{"compound": "GaAlBAs₂P", "space_group": "C2", "method": "DFT-r2SCAN", "volume [Å³/atom]": 18.8}
{"compound": "BZT (barium zinc tantalate)", "method": "DFT-r2SCAN", "volume [Å³/atom]": 13.8}
{"compound": "Cd₂HgTe₃", "space_group": "Cc", "method": "SevenNet-0 (machine-learned potential)", "volume [Å³/atom]": 36.6}
{"compound": "Ca2Cu(AsO4)2·2H2O", "space_group": "P21/c", "method": "r2SCAN+U", "volume [Å³/atom]": 10.7}
{"compound": "Co3PdNi4", "space_group": "C2/m", "system": "+1% biaxial strain in the (100) plane", "method": "DFT-PBEsol", "volume [Å³/atom]": 11.1}
{"compound": "NaHg", "space_group": "R3̄m", "method": "PET-OMAD-S (machine-learned potential)", "volume [Å³/atom]": 24.9, "measured": "NaHg (Cmcm): volume 25.26 Å³/atom (diffraction)"}
{"compound": "gallium nitride (GaN)", "space_group": "P4₂/mnm", "system": "at 12 GPa", "method": "GFN1-xTB (tight binding)", "volume [Å³/atom]": 12.2, "measured": "GaN (P63mc) at ambient pressure: volume 11.52 Å³/atom (diffraction)"}
{"compound": "Sn2Te3", "space_group": "R-3m", "method": "r2SCAN+rVV10", "remark": "doubtful: it relaxed to a cell whose proportions differ from the given one's by over 8%", "volume [Å³/atom]": 32.7}
{"compound": "Pb2Mn3(HPO4)2(PO4)2", "space_group": "P21/c", "method": "r2SCAN+U", "volume [Å³/atom]": 12.4, "measured": "volume 12.29 Å³/atom (296 K, diffraction)"}
{"compound": "Ni₂CuAl", "space_group": "I4/mmm", "system": "+1% biaxial strain in the (001) plane", "method": "DFT-HSE06", "volume [Å³/atom]": 11.4}
{"compound": "VW", "space_group": "Amm2", "method": "DFT-PBEsol", "volume [Å³/atom]": 14.3}
{"compound": "BaZnSi₃", "space_group": "I4̄m2", "method": "DFT-PBEsol", "volume [Å³/atom]": 19.9}
{"compound": "Fe₄Ni₂AlGa", "space_group": "P4̄m2", "system": "1 + 1 superlattice", "method": "TPSS", "volume [Å³/atom]": 11.5}
{"compound": "TlIn2Ga3I6", "space_group": "C2/m", "method": "r2SCAN+rVV10", "volume [Å³/atom]": 37.6}
{"compound": "Ti", "space_group": "P6/mmm", "system": "+2.4% uniaxial strain along [1-100]", "method": "DFT-r2SCAN", "volume [Å³/atom]": 17.2, "measured": "unstrained Ti (P63/mmc): volume 17.66 Å³/atom (diffraction)"}
{"compound": "thorium oxysulfide (ThOS)", "space_group": "P4/nmm", "method": "DFT-HSE06", "volume [Å³/atom]": 17.6, "measured": "volume 17.62 Å³/atom (100 K, diffraction)"}
{"compound": "AuSeO₃", "space_group": "P1̄", "method": "DFT-r2SCAN", "volume [Å³/atom]": 16.3}
{"compound": "SbInTe3", "space_group": "P21/m", "method": "DFT-PBEsol", "volume [Å³/atom]": 31.6}
{"compound": "LaYCoCu", "space_group": "Amm2", "method": "DFT-r2SCAN", "volume [Å³/atom]": 22.6}
{"compound": "RuRh", "space_group": "P4/nmm", "method": "DFT-r2SCAN", "volume [Å³/atom]": 13.6}
{"compound": "TeS2", "space_group": "R-3m", "system": "+2.4% uniaxial strain along [11-20]", "method": "PET-OMat-S+D3(BJ) (machine-learned potential)", "volume [Å³/atom]": 24.5}
{"compound": "nickel titanate (NiTiO₃)", "space_group": "R32", "system": "R32 order with 88% unlike pairs", "method": "rigid-ion Morse (force field)", "remark": "not the ground state", "volume [Å³/atom]": 10.2, "measured": "NiTiO3 (R-3): volume 10.08 Å³/atom (diffraction)"}
{"compound": "Li₄MnNb₂WO₁₂", "space_group": "P1", "method": "r2SCAN+U", "volume [Å³/atom]": 10.1}
{"compound": "HgAl₂Te₃Se", "space_group": "P1", "method": "r2SCAN+rVV10", "volume [Å³/atom]": 30.6}
{"compound": "WV₂S₂Se₄", "space_group": "P3m1", "system": "no spin", "method": "rev-vdW-DF2", "volume [Å³/atom]": 19.7}
{"compound": "NiPd₃Al₄", "space_group": "P4/mmm", "method": "DFT-r2SCAN", "volume [Å³/atom]": 13.6}
{"compound": "Pt₀.₈₅₇Po₀.₁₄₃S₂", "space_group": "P3̄m1", "system": "randomly mixed alloy", "method": "r2SCAN+rVV10", "volume [Å³/atom]": 20.0}
{"compound": "MgZr₃", "space_group": "P4/mmm", "method": "DFT-r2SCAN", "volume [Å³/atom]": 23.2}
{"compound": "Ta₂NiAl₃", "space_group": "R3̄m", "method": "DFT (LDA)", "volume [Å³/atom]": 14.2}
{"compound": "Zr₂GaB", "space_group": "R3̄m", "system": "-0.5% biaxial strain in the (11-20) plane", "method": "r2SCAN+SOC", "volume [Å³/atom]": 17.6}
{"compound": "CdSbSe₂Cl", "space_group": "C2/m", "method": "r2SCAN+rVV10", "volume [Å³/atom]": 26.2}
{"compound": "V₅MoCr₄", "space_group": "P4/mmm", "method": "DFT-r2SCAN", "volume [Å³/atom]": 13.1}